Crystal & Symmetry & Case & Functional & Remark & Result & measured \\
\hline
MnMoTa2 & #123 & (110) surface plane, 6.6 Å film & HSEsol & doubtful & spin polarisation of the electronic states near the Fermi level -15.05 % & - \\
amorphous Mo57W43 & - & - & DFT (r2SCAN) & a learned potential made the glass & density 13.657 g/cm3; mean coordination number ⟨r⟩ 12.92; mean bond length 2.889 Å; energy of formation from the elements 0.372 eV atom⁻¹ & - \\
monolayer GeSe on Al(111) & - & - & r2SCAN+rVV10 with HSE06 band edges & this method failed a lab check: a barrier's change between two contacts, against spectra & φBn 0.806 eV; φBp 1.06 eV & - \\
MnCsI2Cl & #123 & - & hybrid DFT (HSE06) & - & calculated band-gap energy 3.24 eV & - \\
Al2IClBr4 & #1 & - & HSE06+D3(BJ) & without LO-TO splitting & highest Γ-point phonon frequency 392 cm-1 & - \\
tetragonal VNi3(001) on an orthorhombic Gd3GaO6(110) substrate & - & - & r2SCAN+rVV10 & this method failed a lab check: work of separation & W_sep 1.94 J m⁻² & - \\
MgScAlTe4 & I-4 & +1% uniaxial strain along [110], other dimensions held & SevenNet-0 (machine-learned potential) & - & strain energy Es 0.415 meV/atom; σ (uniaxial, tension positive) 0.371 GPa & - \\
InFe7N2 & #225 & +1.5% biaxial strain in the (001) plane, other dimensions held & hybrid DFT (HSE06) & doubtful & strain energy Es 3.453 meV/atom; average in-plane stress (tensile positive) 3.687 GPa & - \\
Mg2Pt & I4/mcm & - & DFT (r2SCAN) & - & R(450 nm) 55 %; R(550 nm) 69 %; R(633 nm) 69 %; R(650 nm) 68 % & - \\
Al3GaSc12 & #123 & - & DFT (r2SCAN) & - & N(EF) 0.75 per eV per atom & - \\
VMn3O6 & #36 & - & r2SCAN+U & - & formation energy relative to the convex hull 44 meV/atom; density 4.46 g/cm3 & - \\
TiCd6O8 & #225 & - & PBEsol+U & doubtful: the gap is so narrow that the bands may be inverted & directionally averaged hole effective mass (harmonic mean) 0.827 m0 & - \\
Au4Mn & #12 & - & DFT (r2SCAN) & - & DOS at the Fermi level (SOC included) 0.33 per eV per atom & - \\
beta-barium pentafluoroaluminate & - & - & DFT (r2SCAN) & - & atomic volume 13.5 Å3/atom & volume = 13.59 Å³/atom (diffraction) \\
Ga4V8CN3 & #164 & - & DFT (r2SCAN) & - & shear elastic modulus 110 GPa; elastic modulus (E) 266 GPa; Poisson's ratio σ 0.21; density 6.61 g/cm3; bulk modulus of elasticity 152 GPa; universal anisotropy 0.61 & - \\
ZnMg2Sr2 & #15 & - & DFT (r2SCAN) & - & calculated band-gap energy 0.00 eV & - \\